First-principles data

NaBiCrMoO<sub>8</sub> (I-4) was studied in r2SCAN, where its mean atoms-in-molecules (AIM) charge on Na equals 0.91 e, its mean atoms-in-molecules (AIM) charge on Bi equals 2.17 e, its mean atoms-in-molecules (AIM) charge on Cr equals 2.21 e, its mean atoms-in-molecules (AIM) charge on Mo equals 2.75 e and its mean atoms-in-molecules (AIM) charge on O equals -1.00 e.
potassium indium chromium chloride (KIn<sub>2</sub>CrCl<sub>6</sub>) (P2<sub>1</sub>/c) was studied in r2SCAN+U+rVV10, where its main component V<sub>zz</sub> of the EFG tensor at K equals 1.26 ×10²¹ V/m², its electric field gradient asymmetry η at the potassium nucleus equals 0.67, its magnitude of the K quadrupole coupling constant equals 1.84 MHz, its highest-frequency K NQR line equals 0.989 MHz, its main component V<sub>zz</sub> of the EFG tensor at In equals 1.64 ×10²¹ V/m² and its electric field gradient asymmetry η at the indium nucleus equals 0.88.
gallium hafnium chloride (GaHfCl<sub>5</sub>) (C2/c) was studied in r2SCAN, where its r²SCAN energy gap without spin-orbit interaction equals 2.90 eV.
LaSc<sub>2</sub>NSe<sub>2</sub> (P-3m1) was studied in HISS, where its lowest zone-centre optic mode frequency (negative when imaginary) equals 98.03 1/cm.
Within r2SCAN, MnSn2 (I4/mcm) (+1.2% biaxial strain in the (110) plane) is found to have a mean atomic volume of 21.8 Å³/atom. In the lab, unstrained MnSn2 (I4/mcm) shows a volume of 19.94 Å³/atom (157 K, diffraction).
strontium palladium oxide (SrPdO<sub>3</sub>) (C2/m) (in the unit cell of BaPdO<sub>3</sub>) was studied in LDA, where its calculated VBM–CBM gap equals 1.22 eV.
A nitrogen dopant on an oxygen site (N<sub>O</sub>) in barium titanium oxide (BaTi<sub>5</sub>O<sub>11</sub>) (P2<sub>1</sub>/c) (site multiplicity 4, Wyckoff letter e, coordinates 0.48 0.24 0.24) was studied in r2SCAN with HSE06 band edges (remark: further charges may be stable), where its zero-phonon line energy E<sub>ZPL</sub> for capture of an electron by the defect with charge 0 equals 2.35 eV, its relaxation energy E<sub>rel</sub> (electron capture, initial charge 0) equals 1.20 eV, its average phonon energy ⟨ħω⟩ for electron trapping at a defect of charge 0 equals 62 meV, its lower-bound Huang-Rhys factor for capture of an electron by the defect with charge 0 equals 19.3, its classical barrier for nonradiative electron capture in the 0 charge state equals 0.28 eV and its peak photon energy emitted if electron capture by the 0 charge state is radiative equals 1.15 eV.
Within r2SCAN, potassium sodium thallium iodide (KNaTl<sub>2</sub>I<sub>4</sub>) (P2/m) is found to have a calculated VBM–CBM gap of 3.26 eV.
Within r2SCAN, PdSe2 (C2/c) is found to have a convex hull distance ΔE<sub>hull</sub> of 0.0 meV/atom, an E<sub>coh</sub> per atom of 3.37 eV/atom and a mass per unit volume of 6.96 g/cm^3. Measurements on PdSe2 (distorted pyrite-type orthorhombic, Pbca) find a density of 6.77 g/cm³.
the Ba-Pd-Au compound BaPdAu<sub>2</sub> (R-3m) was studied in r2SCAN, where its mean atoms-in-molecules (AIM) charge on Ba equals 1.39 e, its mean atoms-in-molecules (AIM) charge on Pd equals -0.26 e and its mean atoms-in-molecules (AIM) charge on Au equals -0.56 e.
Within r2SCAN, CaNd<sub>2</sub>S<sub>2</sub>F<sub>4</sub> (I4/mmm) (remark: 4f levels left out) is found to have a convex hull distance ΔE<sub>hull</sub> of 0.0 meV/atom and a mass per unit volume of 5.25 g/cm^3.
Within r2SCAN+rVV10, C<sub>12</sub>H<sub>13</sub>FO<sub>4</sub> (P2<sub>1</sub>) is found to have a m<sub>e</sub>*[010] of 3.1 m₀ and a m<sub>e</sub>*[100] of 12 m₀.
HfTiSn<sub>2</sub>Se<sub>2</sub>Te<sub>6</sub> (P1) was studied in PET-OMat-S (machine-learned potential) (remark: doubtful: it includes the strain energy of another functional's geometry), where its heat of formation equals -0.48 eV/atom.
C3H3NO2S2 (P21/c) was studied in r2SCAN+rVV10, where its incompressibility equals 17 GPa.
A lithium dopant on a magnesium site (Li<sub>Mg</sub>) in magnesium mercury tin arsenide (MgHgSn<sub>2</sub>As<sub>4</sub>) (I-4) was studied in DD-RSH-CAM, where its (0/-) defect level above the top of the valence band equals 0.01 eV and its (0/-) defect level below the bottom of the conduction band equals 0.49 eV.
Within PET-MAD-S 1.6 (machine-learned potential), Al substituting for B (site 3 of 4) in Ga2B4As3Sb3 (P3m1) (1 in 12) is found to have an energy of substitution of 0.08 eV.